AuGa in Pnma by r2SCAN => V/N 17.7 Å³ per atom; vs expt.: volume = 17.14 Å³/atom (diffraction)
NbVAl2 in P4/mmm by r2SCAN => V/N 15.6 Å³ per atom
NaLiPtO3 in P21/m by r2SCAN => V/N 11.1 Å³ per atom
C8H7BrO2 in P-1, +1% equibiaxial strain in (001) by PET-OMAD-S+D3(BJ) (machine-learned potential) => V/N 10.1 Å³ per atom; vs expt.: unstrained C8H7BrO2 (P-1): volume = 10.70 Å³/atom (173 K, diffraction)
indium orthoborate in P63/m by r2SCAN => V/N 10.7 Å³ per atom; vs expt.: InBO3 (R-3c): volume = 10.36 Å³/atom (296 K, diffraction)
Sn2GeSi in I-42d by r2SCAN => V/N 27.9 Å³ per atom
Co3Al2 in P4/mmm by MEAM (force field) => V/N 11.6 Å³ per atom
CuInI4 in C2/m, at 2 GPa by LDA => V/N 29.5 Å³ per atom